DFT results

Formula	Space group	experiment	Functional	Result
LiEuAs2O7	P1	-	r2SCAN shifted to the HSE06 gap	refractive index at 589 nm in a direction 53° from the b axis 1.65; RI at 589 nm (38° from the c axis) 1.69; refractive index n at 28° from [100] (λ = 589 nm) 1.70
rhombohedral NaBiSe2	R-3m	-	r2SCAN shifted to the HSE06 gap with spin–orbit coupling	index of refraction at 589 nm for light polarized perpendicular to the c-axis 4.12; refractive index along the c axis at 589 nm 3.62
rhombohedral Ni2ScSbO6	R3	-	r2SCAN+U shifted to the HSE06 gap	index of refraction at 589 nm for light polarized perpendicular to the c-axis 2.07; refractive index along the c axis at 589 nm 2.05
trigonal Na3LuBr6	P-31c	-	r2SCAN+rVV10 shifted to the HSE06 gap	index of refraction at 589 nm for light polarized perpendicular to the c-axis 1.79; refractive index along the c axis at 589 nm 1.80
monoclinic Li5Mn2CrO8	C2/m	-	r2SCAN+U shifted to the HSE06 gap	RI at 589 nm (22° from the c axis) 2.12; real part of the refractive index for E ∥ b at 589 nm 2.31; refractive index n at 13° from [100] (λ = 589 nm) 2.38
tetragonal Pb2ZrTiO6	P4mm	PbZr0.5Ti0.5O3 (alloy, P4mm): refractive index 2.54 (film, ellipsometry at 633 nm)	r2SCAN shifted to the HSE06 gap	index of refraction at 589 nm for light polarized perpendicular to the c-axis 2.46; refractive index along the c axis at 589 nm 2.45
triclinic KLiSeO3·2H2O	P1	-	r2SCAN shifted to the HSE06 gap	refractive index n at 27° from [100] (λ = 589 nm) 1.54; RI at 589 nm (17° from the c axis) 1.60; refractive index at 589 nm in a direction 10° from the b axis 1.62
monoclinic C8H14N2O9Sr	C2/c	-	r2SCAN+rVV10 shifted to the HSE06 gap	RI at 589 nm (41° from the c axis) 1.56; real part of the refractive index for E ∥ b at 589 nm 1.65; refractive index n at 30° from [100] (λ = 589 nm) 1.67
monoclinic C6H8N2O	P2_1/c	-	r2SCAN+rVV10 shifted to the HSE06 gap	real part of the refractive index for E ∥ b at 589 nm 1.69; RI at 589 nm (34° from the c axis) 1.71; refractive index n at 30° from [100] (λ = 589 nm) 1.94
monoclinic Co2Ta2O7	C2/m	-	r2SCAN+U shifted to the HSE06 gap	refractive index n at 31° from [100] (λ = 589 nm) 1.98; RI at 589 nm (41° from the c axis) 2.00; real part of the refractive index for E ∥ b at 589 nm 2.04
monoclinic C4H10Cl2N2NiO2	P2_1/c	-	r2SCAN+rVV10 shifted to the HSE06 gap	RI at 589 nm (25° from the c axis) 1.53; refractive index n at 32° from [100] (λ = 589 nm) 1.63; real part of the refractive index for E ∥ b at 589 nm 1.65
tetragonal Cs2ZrI5Br	I4mm	-	r2SCAN+rVV10 shifted to the HSE06 gap	index of refraction at 589 nm for light polarized perpendicular to the c-axis 2.28; refractive index along the c axis at 589 nm 2.23
triclinic Zr2ON2	P1	-	r2SCAN shifted to the HSE06 gap	refractive index n at 38° from [100] (λ = 589 nm) 2.69; RI at 589 nm (41° from the c axis) 2.70; refractive index at 589 nm in a direction 26° from the b axis 2.73
tetragonal CsLiHgSe2	I-4m2	-	r2SCAN+rVV10 shifted to the HSE06 gap	index of refraction at 589 nm for light polarized perpendicular to the c-axis 2.77; refractive index along the c axis at 589 nm 2.67
Sr2CmOsO6	P21/c	-	r2SCAN shifted to the HSE06 gap	refractive index n at 15° from [100] (λ = 589 nm) 2.41; RI at 589 nm (20° from the c axis) 2.42; real part of the refractive index for E ∥ b at 589 nm 2.43